* monoclinic CuMnAu2O6 [No. 15]: r2SCAN+U average volume per atom 11.5 Å3/atom
* ε-Ag3Sn [No. 59], -2% biaxial strain parallel to (100): PBEsol average volume per atom 17.9 Å3/atom [experiment: unstrained Ag3Sn (Pmmn): volume = 18.49 Å³/atom (diffraction)]